r²SCAN predicts that tetragonal LaPd₂Ge₂ in P4/nmm has an absorption of a small sphere in water (400 to 700 nm) of 25 μm²/μm³ and an absorption of a small sphere in water (700 to 1350 nm) of 6.4 μm²/μm³.

r²SCAN gives diffusion of interstitial P in Ge (+1 charge state) a migration barrier (in all three dimensions) of 0.38 eV.

r²SCAN + spin-orbit coupling gives electrons in LaAs2P in Pm (remark: The undoped crystal's own electrons and holes change the coefficient by 10 μV/K or more up to 10¹⁹ per cm³ at 300 K, up to 10²⁰ at 600 K and up to 10²⁰ at 900 K, and the second set's often at heavier doping and lower temperature too. Those values hang on the overlap, and on giving electrons and holes the same relaxation time. r2SCAN can close a real gap. HSE06 gives these bands no gap) a highest power factor over relaxation time (300 K) of 4.9 ×10¹⁰ W/(m K² s), a highest power factor over relaxation time (600 K) of 14 ×10¹⁰ W/(m K² s) and a highest power factor over relaxation time (900 K) of 30 ×10¹⁰ W/(m K² s).

HSEsol gives BaCuP in P63/mmc a lowest optical phonon at the zone centre (negative if imaginary) of 73.60 cm⁻¹.

SevenNet-l3i5 (machine-learned potential) gives monoclinic ordered Cs₀.₅Rb₀.₅Cu₃Se₂ in Cm (remark: without LO-TO splitting) a top optical phonon of 197 cm⁻¹.

r²SCAN gives the tetragonal Zr₂Co₂Pb(100) surface in P4/mbm a work function of 3.61 eV.

r²SCAN+U+rVV10 gives CsTl2TiBr6 in C2/m a mean electron mass of 15.00 electron masses.

PBE0 predicts that zinc-blende CdS has an energy of formation of -0.78 eV per atom. When it is measured, the formation enthalpy is -148 kJ/mol (at 298 K, by oxide melt solution calorimetry).

r²SCAN gives monoclinic Ba₃Sr₂Ag₂ in C2/m a cohesive energy of 2.35 eV/atom and a density of 4.17 g/cm³.

r²SCAN+rVV10 predicts that amorphous Si₀.₇₃Mg₀.₂₇O₀.₃₄₂N₀.₉₂₅ (remark: a learned potential made the glass) has a density of 2.95 g/cm³.

r²SCAN + spin-orbit coupling predicts that electrons as charge carriers in hexagonal BaAgP in P6₃/mmc (remark: The undoped crystal's own electrons and holes change the coefficient by 10 μV/K or more up to 10¹⁹ per cm³ at 600 K and up to 10²⁰ at 900 K, and the second set's often at heavier doping and lower temperature too. Those values, of which some even have their sign reversed, hang on the gap, and on giving electrons and holes the same relaxation time. r2SCAN usually makes a gap too narrow. HSE06 gives these bands a gap of 0.74 eV) has a highest power factor over relaxation time (300 K) of 15 ×10¹⁰ W/(m K² s), a highest power factor over relaxation time (600 K) of 48 ×10¹⁰ W/(m K² s) and a highest power factor over relaxation time (900 K) of 82 ×10¹⁰ W/(m K² s).

r²SCAN+rVV10 gives amorphous (SiO₂)₀.₉₄₇(Al₂O₃)₀.₀₅₃ (remark: a learned potential made the glass; this method failed its lab check; its conductivities tend to be low) a Allen-Feldman thermal conductivity (600 K) of 1.14 W/(m K).

GGA-PBEsol gives rhombohedral Ti₂SnN in R-3m a density of states within about 0.2 eV of the Fermi level of 0.706 states/eV per atom, a mean Fermi velocity of 3.819 10⁵ m/s, a shear modulus (Hill average) of 61.49 GPa, a Young's modulus (Hill average) of 161.7 GPa, an elastic constant C11 of 248.3 GPa and an elastic constant C12 of 96.78 GPa.

r²SCAN+rVV10 predicts that triclinic C₁₃H₁₈N₂O₃Sn in P-1 has a distance to the next valence band of 0.01 eV.

r²SCAN gives Y_Mo substitutional defect at the interface between MoSi₂(110) and Si(001) (1.12×10¹⁴ per cm²) (remark: another sort of site lies lower; an idealized interface; this method failed its lab check) an energy relative to the main interface site (as an interstitial, in the interior of Si) of 2.85 eV, an energy relative to the main interface site (in place of Si, in the first atomic layer of MoSi2) of -1.45 eV, an energy relative to the main interface site (in place of Si, in the interface) of -1.37 eV, an energy relative to the main interface site (in place of Mo, in the second atomic layer of MoSi2) of 0.00 eV and an energy relative to the main interface site (in place of Mo, in the interior of MoSi2) of 2.50 eV.

r²SCAN gives monoclinic BaCmF₅ in C2/c a calculated least direct gap of 4.84 eV.

r²SCAN + spin-orbit coupling predicts that electrons as charge carriers in orthorhombic NaLiSe in Pnma has a Seebeck coefficient at 900 K (doping 1e+18 per cm³) of -466 μV/K, a Seebeck coefficient at 900 K (doping 1e+19 per cm³) of -272 μV/K and a Seebeck coefficient at 900 K (doping 1e+20 per cm³) of -107 μV/K.

r²SCAN predicts that cubic Nb₆BiSb in Pm-3 has a states at Fermi level with spin-orbit coupling of 0.31 per eV per atom.

r²SCAN+U gives Bi2ZnCrO6 in Cm a largest spin moment within a sphere of 1.60 μB.

r²SCAN predicts that Rb2NaRhH6 in P-3m1 has a rms displacement at 298 K (H, c) of 0.187 Å and a rms displacement at 298 K (H, perpendicular to c) of 0.197 Å.

r²SCAN gives trigonal Mn₂Co₃Pd₇ in P-3m1 a bulk modulus of 154 GPa.

r²SCAN+rVV10 predicts that orthorhombic Sr₃AsN in Imma has an energy above hull of 9 meV/atom, a cohesive energy of 3.87 eV/atom and a density of 4.50 g/cm³.

HSE06 predicts that the tetragonal TlEuMo₂O₈(101) surface in P4/nnc (outermost layer a half layer of Tl, subsurface O, from the bulk band edges) has a surface electron affinity of 5.56 eV.

evGW0@r²SCAN gives orthorhombic NaNCO in Cmcm (on the lattice of AgNCO) a calculated band gap of 8.82 eV.

r²SCAN gives orthorhombic HfCoGe in Pnma a volume of 15.1 Å³ per atom.

Boltzmann equation in r²SCAN predicts that triclinic Tl₂SiSe₃ in P-1 has a mean width of the phonons, as a share of their frequency, in r2SCAN at 300 K of 12.2 %.

r²SCAN predicts that monoclinic Yb₂GaAsO₆ in C2/m has a mean Bader basin volume (Yb) of 13.4 Å³, a mean Bader basin volume (Ga) of 7.0 Å³, a mean Bader basin volume (As) of 7.3 Å³ and a mean Bader basin volume (O) of 11.7 Å³.

r²SCAN predicts that tetragonal ZnNi₂O₄ in I4₁/a has a net moment of 0.29 μB per atom.

r²SCAN gives tetragonal LaCoPN in P4/nmm a quadrupole coupling size (N) of 1.10 MHz and a highest NQR line (N) of 0.823 MHz.

r²SCAN+rVV10 with HSE06 band edges predicts that Ba₂BiSbO₆(10-14) on HfPdSn(110) has a valence offset (film less substrate) of -2.08 eV.

r²SCAN predicts that Sc2PtAg in P4/mmm has a unscreened plasma energy of free electrons of 5.95 eV, a least unscreened plasma energy over polarisations of 5.77 eV, a lowest plasmon of 11.64 eV, a plasmonic quality −ε1/ε2 at 633 nm of 0.67, a sunlight absorbed by an opaque piece of 39 % and a daylight through a 10 nm film of 57 %.

PBEsol+SOC gives Cs2LiMnH6 in P-3m1 a net moment of 0.20 μB per atom.